Computed values

α-boron (B) (space group #166) | r²SCAN | standard entropy at 298.15 K 5.187 J/(mol K) [experimental value: B (β-rhombohedral, R-3m): standard entropy 5.9 J/(mol K) (single crystal, 298 K)]
RhFeBaP₂ (space group #119), uniaxial strain ε = +0.5% along [001] | PBEsol+DMFT | Sommerfeld coefficient γ 5.575 mJ/(mol K²)
Pt₈La₃Ge (space group #160) | r²SCAN | energy above the hull (EAH) 71 meV/atom | cohesive energy of the solid 6.09 eV per atom | total density of states (TDOS) at E_F 0.46 per eV per atom | band value of the electronic specific heat coefficient 13.0 mJ/(mol K²) | crystallographic density D_x 14.23 g/cm³ | formation enthalpy with spin-orbit coupling -0.968 eV per atom
CoZr₄Ge (space group #124) | r²SCAN | energy above the hull (EAH) 73 meV/atom | cohesive energy of the solid 5.66 eV per atom | total density of states (TDOS) at E_F 0.92 per eV per atom | band value of the electronic specific heat coefficient 13.08 mJ/(mol K²) | crystallographic density D_x 7.11 g/cm³
half-Heusler MnPdSb (space group F-43m) | r²SCAN | energy above the hull (EAH) 0.0 meV/atom | cohesive energy of the solid 3.77 eV per atom | total density of states (TDOS) at E_F 0.30 per eV per atom | band value of the electronic specific heat coefficient 2.10 mJ/(mol K²) | crystallographic density D_x 7.87 g/cm³ | formation enthalpy with spin-orbit coupling -0.473 eV per atom
indium monoselenide (InSe) (space group #58) | GGA-PBEsol | lowest ω_opt(Γ) (< 0 if imaginary) 35.02 cm⁻¹ | average linear CTE at 300 K 3.429 ppm/°C | Grüneisen γ(300 K) 0.160 | molar heat capacity at constant pressure and 300 K 48.30 J/(mol K) | standard entropy at 298.15 K 85.42 J/(mol K) [experimental value: InSe (P63/mmc): heat capacity 49.42 J/(mol K) (298.15 K, adiabatic calorimetry); InSe (R3m): standard entropy 82.2 J/(mol K) (298.15 K, adiabatic calorimetry); InSe (phase not stated): linear thermal expansion coefficient 16 10⁻⁶/K (in the basal plane, 300 K)]
Zr2Cr3Fe (space group Amm2) | r²SCAN | energy above the hull (EAH) 129 meV/atom | cohesive energy of the solid 4.34 eV per atom | total density of states (TDOS) at E_F 0.88 per eV per atom | band value of the electronic specific heat coefficient 12.42 mJ/(mol K²) | crystallographic density D_x 6.76 g/cm³
BiHgAs (space group #160) | GGA-PBEsol | lowest ω_opt(Γ) (< 0 if imaginary) 45.60 cm⁻¹ | average linear CTE at 300 K 29.48 ppm/°C | Grüneisen γ(300 K) 1.403 | molar heat capacity at constant pressure and 300 K 77.04 J/(mol K) | standard entropy at 298.15 K 163.95 J/(mol K)
Ir₃Ru₃W₂ (space group #187) | PBEsol+DMFT | Sommerfeld coefficient γ 9.000 mJ/(mol K²)
layered perovskite MoSr₂O₄, applied [110]–[001] shear of +3.6% | PBEsol+DMFT | Sommerfeld coefficient γ 11.844 mJ/(mol K²) [experimental value: MoSr2O4 (I4/mmm): Sommerfeld coefficient 11.97 mJ/(mol K²) (below 10 K, by heat-pulse calorimetry, on a polycrystal)]
Li₄Si₂H (space group #65) | r²SCAN | energy above the hull (EAH) 0.0 meV/atom | cohesive energy of the solid 2.88 eV per atom | total density of states (TDOS) at E_F 0.08 per eV per atom | band value of the electronic specific heat coefficient 1.33 mJ/(mol K²) | crystallographic density D_x 1.55 g/cm³
KIn4 (space group I4/mmm) | r²SCAN | energy above the hull (EAH) 0.0 meV/atom | cohesive energy of the solid 2.34 eV per atom | total density of states (TDOS) at E_F 0.24 per eV per atom | band value of the electronic specific heat coefficient 2.85 mJ/(mol K²) | crystallographic density D_x 5.53 g/cm³
Sn₃InZn₄Ba₂ (space group #115) | r²SCAN | energy above the hull (EAH) 0.0 meV/atom | cohesive energy of the solid 2.68 eV per atom | total density of states (TDOS) at E_F 0.27 per eV per atom | band value of the electronic specific heat coefficient 6.3 mJ/(mol K²) | crystallographic density D_x 6.58 g/cm³ | formation enthalpy with spin-orbit coupling -0.468 eV per atom
Zn₃RhNi₂ (space group #65) | r²SCAN | energy above the hull (EAH) 0.0 meV/atom | cohesive energy of the solid 3.53 eV per atom | total density of states (TDOS) at E_F 0.26 per eV per atom | band value of the electronic specific heat coefficient 3.66 mJ/(mol K²) | crystallographic density D_x 9.47 g/cm³
Na5Gd4Si4O16F (space group I-4) | r²SCAN | heat capacity at constant volume (50 K) 102 J/(mol K) | heat capacity at constant volume (100 K) 270 J/(mol K) | heat capacity at constant volume (200 K) 459 J/(mol K) | heat capacity at constant volume (298 K) 558 J/(mol K) | heat capacity at constant volume (600 K) 681 J/(mol K) | heat capacity at constant volume (1000 K) 720 J/(mol K)
amorphous aluminum boron silicon oxide (Al₀.₇₆B₀.₁₈Si₀.₀₆O₁.₅₃) | r²SCAN+rVV10 (remark: a learned potential made the glass) | phonon entropy at 300 K 1.50 k_B per atom | phonon zero-point energy 99.4 meV/atom
Sn₂Pd₃La₂ (space group #12) | r²SCAN | energy above the hull (EAH) 83 meV/atom | cohesive energy of the solid 4.67 eV per atom | total density of states (TDOS) at E_F 0.39 per eV per atom | band value of the electronic specific heat coefficient 6.44 mJ/(mol K²) | crystallographic density D_x 8.54 g/cm³ | formation enthalpy with spin-orbit coupling -0.851 eV per atom
Ru₂Ca₂BP₂ (space group #12) | r²SCAN | energy above the hull (EAH) 53 meV/atom | cohesive energy of the solid 5.14 eV per atom | total density of states (TDOS) at E_F 0.29 per eV per atom | band value of the electronic specific heat coefficient 4.76 mJ/(mol K²) | crystallographic density D_x 4.74 g/cm³
CuNiSrSi (space group #160) | PBEsol+DMFT | Sommerfeld coefficient γ 4.956 mJ/(mol K²)
AlZn₂Ti (space group #123) | r²SCAN | energy above the hull (EAH) 0.0 meV/atom | cohesive energy of the solid 3.16 eV per atom | total density of states (TDOS) at E_F 0.35 per eV per atom | band value of the electronic specific heat coefficient 3.32 mJ/(mol K²) | crystallographic density D_x 5.79 g/cm³
Ga₃Pd₂Sc₃ (space group #189) | r²SCAN | energy above the hull (EAH) 77 meV/atom | cohesive energy of the solid 4.36 eV per atom | total density of states (TDOS) at E_F 0.56 per eV per atom | band value of the electronic specific heat coefficient 10.64 mJ/(mol K²) | crystallographic density D_x 6.40 g/cm³
cubic Laves phase YCo2 (space group Fd-3m), +1.6% biaxial strain in the (111) plane | PBEsol+DMFT | Sommerfeld coefficient γ 12.675 mJ/(mol K²) [experimental value: unstrained YCo2 (Fd-3m): Sommerfeld coefficient 36.3 mJ/(mol K²)]
Pd₃NiZr₄P₄ (space group #42) | PBEsol+DMFT | Sommerfeld coefficient γ 16.10 mJ/(mol K²)
Ag₅Ba (space group #191) | r²SCAN | lattice vibrational entropy at 50 K 56.4 J/(mol K) | lattice vibrational entropy at 100 K 133.2 J/(mol K) | lattice vibrational entropy at 200 K 228.6 J/(mol K) | lattice vibrational entropy at 298 K 286.8 J/(mol K) | lattice vibrational entropy at 600 K 390.6 J/(mol K) | lattice vibrational entropy at 1000 K 466.8 J/(mol K)
AgNbSi₂ (space group #129) | PBEsol+DMFT | Sommerfeld coefficient γ 2.496 mJ/(mol K²)
CuCo₄ (space group #166) | PBEsol+DMFT | Sommerfeld coefficient γ 52.60 mJ/(mol K²)
InZn₂Ba (space group #160) | r²SCAN | energy above the hull (EAH) 120 meV/atom | cohesive energy of the solid 2.14 eV per atom | total density of states (TDOS) at E_F 0.67 per eV per atom | band value of the electronic specific heat coefficient 6.28 mJ/(mol K²) | crystallographic density D_x 5.82 g/cm³
SrGa2Al2 (space group I4/mmm) | r²SCAN | energy above the hull (EAH) 68 meV/atom | cohesive energy of the solid 3.30 eV per atom | total density of states (TDOS) at E_F 0.22 per eV per atom | band value of the electronic specific heat coefficient 2.60 mJ/(mol K²) | crystallographic density D_x 4.29 g/cm³
AlZn₂Ca (space group #63) | r²SCAN | energy above the hull (EAH) 39 meV/atom | cohesive energy of the solid 2.45 eV per atom | total density of states (TDOS) at E_F 0.35 per eV per atom | band value of the electronic specific heat coefficient 3.36 mJ/(mol K²) | crystallographic density D_x 4.25 g/cm³
PdMgYb (space group #62) | r²SCAN | energy above the hull (EAH) 0.0 meV/atom | cohesive energy of the solid 3.29 eV per atom | total density of states (TDOS) at E_F 0.72 per eV per atom | band value of the electronic specific heat coefficient 5.07 mJ/(mol K²) | crystallographic density D_x 7.82 g/cm³ | formation enthalpy with spin-orbit coupling -0.684 eV per atom
Mn₁₀HfSi₂ (space group #63) | r²SCAN | energy above the hull (EAH) 86 meV/atom | cohesive energy of the solid 3.86 eV per atom | total density of states (TDOS) at E_F 0.58 per eV per atom | band value of the electronic specific heat coefficient 17.9 mJ/(mol K²) | crystallographic density D_x 7.24 g/cm³ | formation enthalpy with spin-orbit coupling -0.168 eV per atom
dititanium carbide (Ti2C) (space group #164) | PBEsol+DMFT | Sommerfeld coefficient γ 4.941 mJ/(mol K²)